First-principles data

γ-calcium orthogermanate, antisite Ge on the Ca sublattice (GeCa), Wyckoff position 4a (0, 0, 0); hybrid DFT (HSE06) (remark: further charges may be stable); (2+/0) transition level above the valence band 3.19 eV; (2+/0) transition level below the conduction band 2.30 eV
2H-molybdenum diselenide; r2SCAN+rVV10; shear modulus of elasticity 34.8 GPa; E 84.7 GPa; Poisson's ratio 0.22; crystal density 6.81 g/cm3; inverse volume compressibility 38.5 GPa; universal anisotropy index A^U 3.9 [measured: density 6.9 g/cm³, bulk modulus 45.7 GPa (2H, high-pressure X-ray diffraction)]
Sc3Ga4 (0 0 1) in Immm; DFT (r2SCAN); surface formation energy 1.17 J/m^2
Zr6ON in R32; DFT (r2SCAN); modulus of the nitrogen nuclear quadrupole coupling e²Qq/h 0.116 MHz; maximum nitrogen nuclear quadrupole resonance (NQR) frequency 0.087 MHz
Sr2WO5 in P21/c; DFT (r2SCAN); atomic volume 13.8 Å³ per atom
LaHfNO2 in I212121, at p = 2.5 GPa; HSE06@PBE; calculated smallest direct gap 3.998 eV [measured: LaHfNO2 (Pnma) at ambient pressure: band gap 3.35 eV]
Ca6SbSe4 in Cmcm; r2SCAN+rVV10; distance between the nearest calcium and selenium atoms 2.87 Å; distance between the nearest calcium and antimony atoms 3.13 Å
F-43m TiPtSn(110) with a Fm-3m NaF(100) overlayer, coincidence cell 2; r2SCAN+rVV10; work per unit area to separate the interface into two free surfaces 0.646 J/m^2; minimum interfacial distance 2.02 Å; dipole potential step across the interface -2.53 eV
Fe5P6TeO24 in P1; r2SCAN+U; opposite-spin valence band edge below the VBM 0.34 eV; fully spin-polarised energy range at the bottom of the conduction band 1.58 eV
Ca6RhTe2 in P-62m; r2SCAN+rVV10; atomic volume 29.6 Å³ per atom
La2CdSi2 in C2/m; PET-OMAD-S (machine-learned potential); atomic volume 23.9 Å³ per atom
I-42d CuInSe2(101) with a P-3m1 Pr2O2Se(0001) overlayer; r2SCAN+rVV10; work per unit area to separate the interface into two free surfaces 0.535 J/m^2; minimum interfacial distance 2.11 Å; dipole potential step across the interface -0.844 eV
F-43m ZnS(110) on Pnnm FeAs2(010); r2SCAN+rVV10 with HSE06 band edges; valence-band edge of ZnS above that of FeAs2 -0.64 eV; conduction-band edge of ZnS above that of FeAs2 1.44 eV
KScCu2P2 in P-3m1; DFT (r2SCAN); ε2^inter(0.5 eV) 0.01; ε2^inter(0.75 eV) 0.07; ε2^inter(1 eV) 0.65; ε2^inter(1.25 eV) 1.6; ε2^inter(1.5 eV) 5.8; ε2^inter(2 eV) 19
Ba2AgIn4Sn3 in P-4m2; DFT (r2SCAN); real relative permittivity (n² − k²) at 633 nm -0.23; optical dielectric constant (imaginary part, 633 nm) 21
MgCdMnF6 in P-31c; r2SCAN+U; electron DOS effective mass 0.54 m_0; effective density of states for electrons at T = 300 K 1e+19 cm^-3; gap to the next-higher conduction band in the same spin channel 1.49 eV; valence band DOS mass 33 m_0; valence band effective density of states Nv at 300 K 4.7e+21 cm^-3; splitting between the top valence band and the next same-spin band 0.00 eV